CaPdAg (space group Imma) | SevenNet-0 (machine-learned potential) (remark: without LO-TO splitting) | highest optical phonon frequency at Γ: 217 cm⁻¹
MgBeTe$_2$ (space group I-42d, no. 122) | derived from diffusion Monte Carlo on cohesion (with LDA's fixed nodes) and from the RPA on formation and cohesion (on r²SCAN's orbitals) | RPA underestimation of the cohesive energy: 0.19 eV per atom
monolayer Sb2Te3 on TaC(100) | r²SCAN+rVV10 | work of adhesion W$_{adh}$ for rigid separation: 0.779 J/m2 | out-of-plane spacing between the 2D layer and the electrode: 2.982 Å | WF of the contact: 3.622 eV
La3Mn2N6 (space group I4/mmm) | r²SCAN with spin–orbit coupling | orbital contribution to the Mn magnetic moment with spins oriented along the c axis: -0.010 μB | orbital moment μ$_L$ of Mn for spins parallel to the a axis: -0.008 μB
SrPdGe$_3$ (space group I4mm, no. 107) | r²SCAN | E$_f$: -0.6 eV per atom
NH$_4$CuPO$_4$·H$_2$O (space group Pmn2$_1$, no. 31) | r²SCAN+U+rVV10 | H–O nearest-neighbor distance: 0.98 Å | N–H nearest-neighbor distance: 1.03 Å | P–O nearest-neighbor distance: 1.53 Å | Cu–O nearest-neighbor distance: 1.93 Å
NpBr$_2$Cl$_3$ (space group Imm2, no. 44) | r²SCAN+rVV10 | largest spin magnetic moment in an atom-centered sphere: 2.22 μB
Re$_2$OBr$_8$ (space group P-1, no. 2) | r²SCAN+rVV10 | electric field gradient V$_{zz}$ at Re: 4.77 ×10²¹ V/m² | (V$_{xx}$ − V$_{yy}$)/V$_{zz}$ at the Re site: 0.29 | Re quadrupolar coupling constant C$_Q$ (absolute value): 224 MHz | highest ν$_{NQR}$(Re): 66.1 MHz | electric field gradient V$_{zz}$ at O: 3.08 ×10²¹ V/m² | (V$_{xx}$ − V$_{yy}$)/V$_{zz}$ at the O site: 0.33
Mg2Ta2VO8 (space group C2/c) | r²SCAN+U and HSE06 | high-frequency dielectric constant: 4.06 | phonon contribution to the static permittivity: 8.62 | RI: 2.01 | birefringence magnitude: 0.066 | below-gap reflectance: 0.113 | electronic polarizability volume: 17.6 Å³ per formula unit
ZnInGaTeS$_3$ (space group P1, no. 1) | r²SCAN+rVV10 and r²SCAN (remark: signs depend on the cell's orientation) | piezoelectric coefficient d$_{31}$: 2.2 pC/N | piezoelectric coefficient d$_{32}$: -2.4 pC/N | piezoelectric coefficient d$_{33}$: 0.3 pC/N | piezoelectric coefficient d$_{34}$: 1.5 pC/N | piezoelectric coefficient d$_{35}$: 3.1 pC/N | piezoelectric coefficient d$_{36}$: -7.6 pC/N
La$_3$AgSiTe$_7$ (space group P6$_3$, no. 173) | r²SCAN+rVV10 | occupation n_5s per Te atom: 1.7 | normalized first moment of the occupied Te 5s projected density of states about the VBM: -10.73 eV | occupation n_5p per Te atom: 4.4 | normalized first moment of the occupied Te 5p projected density of states about the VBM: -2.18 eV
SrIn$_2$SnO$_6$ (space group R3, no. 146) | r²SCAN | electron band mass: 0.26 mₑ
ordered Sc$_2$CS$_{0.5}$Se$_{0.5}$(11-20) slab (space group P-6m2, no. 187), t$_{film}$ = 3.4 Å | LDA | surface electron affinity: 3.3 eV
Rb$_2$CaH$_4$ (space group I4/mmm, no. 139), CB electrons | HSE06 with spin–orbit coupling | thermopower S with 1e+18 carriers/cm³ at 600 K: -667 uV/K | thermopower S with 1e+19 carriers/cm³ at 600 K: -469 uV/K | thermopower S with 1e+20 carriers/cm³ at 600 K: -271 uV/K | thermopower S with 1e+21 carriers/cm³ at 600 K: -91 uV/K
KMg$_3$In$_2$ (space group Immm, no. 71) | r²SCAN | ratio of absorption cross-section to particle volume for a small sphere suspended in water at wavelengths of 400 to 700 nm: 14 μm²/μm³ | ratio of absorption cross-section to particle volume for a small sphere suspended in water at wavelengths of 700 to 1350 nm: 6.1 μm²/μm³
LiYH$_4$ (space group P2$_1$/m, no. 11) | HSE | theoretical E$_g$: 0.9 eV
ordered SrI$_{0.5}$Br$_{1.5}$ (space group R-3m, no. 166) | r²SCAN+rVV10 | theoretical E$_g$: 4.5 eV
Y$_3$RhGa$_3$ (space group C2/m, no. 12) | r²SCAN | occupation n_4p per Ga atom: 2.4 | centroid of the occupied Ga 4p PDOS (E$_F$ = 0): -2.00 eV
Pbcn W2C(010) on Pm-3m LaZn(111) | r²SCAN+rVV10 | W$_{sep}$: 3.81 J/m2 | closest atomic contact across the interface: 2.09 Å | work function difference (film minus the substrate): 1.31 eV
ZrGe$_2$Si$_3$N$_8$ (space group Cc, no. 9), neutral native Ge interstitial, vs. pure elements, 28 atoms/cell | r²SCAN | formation energy E$_f$: 3.7 eV
TlCuPO$_4$ (space group C2/c, no. 15) | r²SCAN shifted to the HSE06 gap | 589 nm refractive index along an indicatrix axis inclined at 33° to a: 1.83 | index of refraction for b-polarized light (589 nm): 1.97 | principal index of refraction at λ = 589 nm with vibration direction 37° from c: 1.98
smithsonite (ZnCO$_3$), geometry optimized with r2SCAN | AFQMC, under hydrostatic pressure (remark: in a supercell of 10 atoms, carried to the infinite crystal by the RPA) | K$_0$: 134 GPa [experiment: bulk modulus = 124 GPa (compression equation of state)]
γ-TeO2 (space group P212121), +3% shear strain between [010] and [001] | r²SCAN | min. optical phonon freq. at Γ (imag. as negative): 53.73 cm⁻¹ | ε$_∞$ (isotropic average): 4.564 | n$_{avg}$ (long-wavelength limit, mean over directions): 2.136 [experiment: unstrained TeO2 (P41212): refractive index = 2.27 (at 633 nm); unstrained TeO2 (alpha, tetragonal paratellurite, P41212): electronic permittivity = 5.38 (single crystal, along c, 300 K, FT-IR reflectance)]
NaTaO$_2$ (space group P6$_3$/mmc, no. 194) | r²SCAN0 | theoretical E$_g$: 3.3 eV